DFT results

RPBE run on ordered Mg0.5Cd0.5S (space group P3m1), [0001] axis strained by +3%, remaining dimensions unchanged finished: E(ε) − E(0) = 5.493 meV atom⁻¹, tension-positive uniaxial stress = 2.285 GPa
GW (G0W0@PBEsol) run on rock salt LiF, ε_[001] = +1%, uniaxial finished: calculated smallest direct gap = 13.48 eV [observed: unstrained LiF (Fm-3m): band gap 13.6 eV (direct, at zone centre)]
DFT (r2SCAN) run on Li2SrTl3 (space group P6/mmm) finished: density ρ = 7.64 g/cm³, energy relative to the most stable decomposition products = 72 meV atom⁻¹, cohesive energy E_c = 2.16 eV atom⁻¹, N(E_F) = 0.43 per eV per atom
a learned potential, harmonic, on a structure that the potential relaxed and DFT didn't run on Y22Al23B18 (space group P-3m1) finished: wavenumber of the lowest-lying q = 0 optical phonon computed with an ML potential (negative for an unstable mode) = 28 cm-1, ML-potential frequency of the top Gamma-point phonon excluding the LO shift = 712 cm-1, phonon ω_min over cell-doubling q (ML potential, < 0 if imaginary) = 15 cm-1, imaginary soft-mode frequency from an ML potential (most negative value, 0 if none) = 0 cm-1, phonon ω_max (MLIP) = 712 cm-1, mean phonon frequency ⟨ω⟩ (MLIP) = 289 cm-1
rigid-ion Morse (force field) run on ordered Mg0.5Zn0.5O (space group P-6m2), ε_[1-100] = -2%, uniaxial finished: cell volume per atom = 11.0 Å³/atom
DFT (PBEsol) run on Sr2PI (space group R-3m), using the Ca2PI cell parameters finished: average nearest-neighbor distance ⟨d_NN⟩ = 2.975 Å, Sr-site bond length averaged over the 3 nearest neighbours = 2.876 Å
r2SCAN+rVV10 run on In2Te3 (space group Cc) finished: cell volume per atom = 36.1 Å³/atom [observed: In2Te3 (F-43m): volume 35.18 Å³/atom (diffraction)]
DFT (PBE) run on LiZnF3 (space group Cmcm), at 16 GPa finished: longest F–neighbour distance in the first coordination sphere = 2.009 Å, volume strain ε_V = -15.88 %
DFT (r2SCAN) run on alpha-Hf finished: density of states within about 0.2 eV of the Fermi energy = 0.693 states/eV per atom, ⟨v_F⟩ = 4.389 10⁵ m/s
DFT (r2SCAN) run on NiMnO3 (space group R3c) finished: density ρ = 5.81 g/cm³, energy relative to the most stable decomposition products = 67 meV atom⁻¹, cohesive energy E_c = 4.96 eV atom⁻¹
HSE06+D3 run on HgBr2 (space group P4_2/nmc) finished: total magnetic moment per atom = 0.00 μ_B/atom
DFT (r2SCAN) run on NiCuAl (space group P3m1) (remark: without LO-TO splitting) finished: maximum zone-center phonon frequency (no LO-TO splitting) = 350 cm-1
DFT (LDA) run on SrCd2Ge2 (space group I4/mmm) finished: density of states within about 0.2 eV of the Fermi energy = 0.404 states/eV per atom
DFT (r2SCAN) run on Mg2Sb (space group F-43m) finished: enthalpy of formation = -0.09 eV atom⁻¹
DFT (PBEsol) run on cubic SrCl2, under biaxial strain of +0.5% in the (110) plane finished: lowest ω_opt(Γ) (< 0 if imaginary) = 137.1 cm-1, isotropic average of the lattice thermal conductivity tensor at room temperature = 2.643 W/m·K, mean phonon thermal conductivity κ_ph at room temperature, excluding phonon-isotope scattering = 2.662 W/m·K [observed: unstrained SrCl2 (Fm-3m): thermal conductivity 2.2074 W/(m K) (ceramic, 299.01 K, hot pressed with 3 vol% TiO2, corrected for TiO2 and radiation, radial heat flow)]
DFT (PBEsol) run on VGeSi (space group P4/nmm) finished: ρλ figure of merit for basal-plane transport = 11.29 10⁻¹⁶ Ω m², out-of-plane (c-axis) ρλ product = 16.24 10⁻¹⁶ Ω m², Poisson's ratio from the Hill-averaged bulk and shear moduli = 0.200
DFT (r2SCAN) run on CuSiBO4 (space group I-4) finished: CBM effective mass = 0.51 m_e
VASP (PBEsol with hybrid band edges) run on aluminum-doped 4H-SiC with a doping concentration of 10^17.7 cm⁻³, grown at 2200 °C, an anion share of 1 and a hydrogen pressure of 10^−1 bar (remark: hydrogen from H2 or its compound with the anion, whichever gives it the lower chemical potential) finished: log₁₀ of the hole density in cm⁻³ = 15.64, decimal logarithm of the compensation charge density in cm⁻³ = 15.08, base-10 logarithm of the equilibrium solubility in cm⁻³ = 20.36, supersaturation (μ − μ_sat) = -1.90 eV
rev-vdW-DF2 run on BeHfF6 (space group P1) finished: cell volume per atom = 11.3 Å³/atom
DFT (PBE) run on La2Al2I (space group P6_3/mmc) finished: density ρ = 5.13 g/cm³, energy relative to the most stable decomposition products = -35 meV atom⁻¹, cohesive energy E_c = 4.13 eV atom⁻¹, N(E_F) = 0.41 per eV per atom
DFT (r2SCAN) run on Pa2Os3Al9 (space group Cmcm) finished: cell volume per atom = 16.6 Å³/atom
DFT (r2SCAN) run on As (space group Pm-3m) finished: cell volume per atom = 19.8 Å³/atom [observed: As (R-3m): volume 21.30 Å³/atom (4 K, diffraction)]
PBEsol+D3 run on cristobalite-type BPO4, under biaxial strain of +0.5% in the (110) plane finished: calculated smallest direct gap = 7.974 eV
Our DFT code (r2SCAN) run on cubic-phase BN containing 10^18.78 Be atoms/cm³ after growth in 10^0 bar of hydrogen at 900 °C (anion share 1) (remark: hydrogen from H2 or its compound with the anion, whichever gives it the lower chemical potential) finished: log₁₀ of the hole density in cm⁻³ = 18.09, supersaturation (μ − μ_sat) = 0.469 eV